DFT results

Compound & Symmetry & Case & Functional & Remark & Result & experiment \\
\hline
ZrRhCuAl & F-43m & - & DFT (r2SCAN) & - & electron occupation of the 3p subshell per aluminum atom 2.5; Al 3p-band center vs. EF (occupied states) -3.13 eV & - \\
SrCaO2 & I41/amd & - & r²SCAN + spin-orbit coupling & - & hole-band spin splitting 0.00 meV; spin-splitting parameter α of the valence band 0.00 eV Å; conduction-band spin splitting Δc 0.00 meV; spin-splitting parameter α of the conduction band 0.00 eV Å & - \\
La2P3N7 & C2/c & - & DFT (r2SCAN) & - & stiffness coefficient c44 70.2 GPa; stiffness coefficient c55 107 GPa; stiffness coefficient c66 56.0 GPa; stiffness coefficient c15 0.6 GPa; stiffness coefficient c25 12.1 GPa; stiffness coefficient c35 -22.6 GPa & - \\
La4SnPS2 & P2/m & - & r²SCAN+rVV10 & - & spectral reflectance R(λ) at 450 nm 32 %; spectral reflectance R(λ) at 550 nm 29 %; spectral reflectance R(λ) at 633 nm 30 %; spectral reflectance R(λ) at 650 nm 30 % & - \\
SrPd4Sn2 & I4/mcm & - & DFT (r2SCAN) & - & C_abs/V of a small sphere in water (400–700 nm) 26 μm²/μm³; C_abs/V of a small sphere in water (700–1350 nm) 6.7 μm²/μm³ & - \\
PbTe & P63/mmc & -0.8% uniaxial strain along [11-20] & SevenNet-l3i5 (machine-learned potential) & - & volume 35 Å^3/atom & unstrained PbTe (Fm-3m): volume = 33.60 Å³/atom (diffraction) \\
Cs4PbCl6 & R-3c & - & r²SCAN and r²SCAN+rVV10 & - & highest LO frequency of the IR-active modes 187 cm⁻¹ & - \\
Ir4Zn2InSn & P4/mmm & - & DFT (r2SCAN) & - & unscreened free-carrier plasma energy ħω_p 5.19 eV; lowest bulk plasmon energy 18.32 eV; total solar absorptance of an opaque surface 45 %; visible light transmittance of a 10 nm film 25 %; width of the hyperbolic frequency range 0.00 eV; average interband dielectric loss factor ε″ over the 800–2500 nm band 21 & - \\
Fr2K5O2Br3 & I4/mmm & - & r²SCAN+rVV10 & - & density-of-states mass of conduction electrons 0.36 m0; effective density of states at the conduction band edge at 300 K 5.5e+18 per cm³; energy of the next conduction band above the lowest one 0.70 eV; effective mass of holes 2.4 m0; hole DOS effective mass 6.0 m0; hole effective density of states (Nv) at 300 K 3.7e+20 per cm³ & - \\
ScPt3 on 3C-SiC(110) & - & - & r²SCAN with HSE06 band edges & this method failed its lab check & n-type barrier height 0.51 eV; p-type barrier height 1.71 eV & - \\
RbTlSe2 & I4/mcm & - & r²SCAN+rVV10 shifted to the HSE06 gap & - & refractive index at 589 nm (E ⊥ c) 3.01; c-axis refractive index at 589 nm 3.28 & - \\
C14H8I2N4 & P2_1/c & - & DFT (r2SCAN) & - & non-SOC r2SCAN band gap 2.29 eV & - \\